First-principles data

DD-r2SCANH with spin-orbit coupling predicts that LuYCl$_{6}$ (Cc) has a computed VBM–CBM gap of 7.95 eV.

DD-r2SCANH with spin-orbit coupling gives Y2Se2S (Cmcm) a computed VBM–CBM gap of 1.54 eV.

GGA-PBEsol predicts that HgTlBi (P3m1) has a computed VBM–CBM gap of 0.00 eV.

LDA predicts that CuAu-type NbIr has a computed VBM–CBM gap of 0.00 eV. As measured, NbIr (phase not stated) has a band gap of 0 eV (a metal, no gap).

GW (G₀W₀@PBE) predicts that fluorite CdF2 (Fm-3m) (+0.75% biaxial strain in the (001) plane) has a computed VBM–CBM gap of 5.41 eV. Measurements on unstrained CdF2 (Fm-3m) find a band gap of 7.8 eV (an indirect gap, at an unstated temperature).

r2SCAN0 gives ordered Sn$_{0.25}$Si$_{0.75}$ (Fmm2) (+0.5% biaxial strain in the (001) plane) a computed VBM–CBM gap of 1.36 eV.

HSE gives BaSrTh2N4 (P63/mmc) a computed VBM–CBM gap of 1.58 eV.

r²SCAN gives Ba4Nb7O15 (P4/mmm) a computed VBM–CBM gap of 0.00 eV.

HSE predicts that wurtzite BP (P6$_{3}$mc) has a computed VBM–CBM gap of 1.68 eV. When BP (phase not stated) is measured, the band gap is 2.1 eV (approximate value).

r²SCAN predicts that NaCdSbS$_{3}$ (C2/c) has a computed VBM–CBM gap of 1.91 eV.

HSE06@PBE gives Mg$_{5}$ZnS$_{6}$ (C2/m) (+2% uniaxial strain along [100], other dimensions held) a computed VBM–CBM gap of 2.76 eV.

GW (G₀W₀@r2SCAN) predicts that WS$_{2}$ (R-3m) (start: r²SCAN) has a computed VBM–CBM gap of 1.77 eV. As measured, WS2 (2H, P63/mmc) has a band gap of 1.35 eV (bulk).